Calculations on a sheet of ordered AlSe0.5S0.5 (two layers, parallel, Se over S) with r2SCAN+D4 yield a theoretical smallest direct gap of 2.885 eV.

With HSE06, we obtain for the (100) surface plane of low cristobalite (SiO2) (5.0 Å film) a theoretical smallest direct gap of 7.565 eV. In experiments on bulk SiO2 (P42/mnm), the optical gap is 8.75 eV (single crystal, 290 K, optical absorption threshold).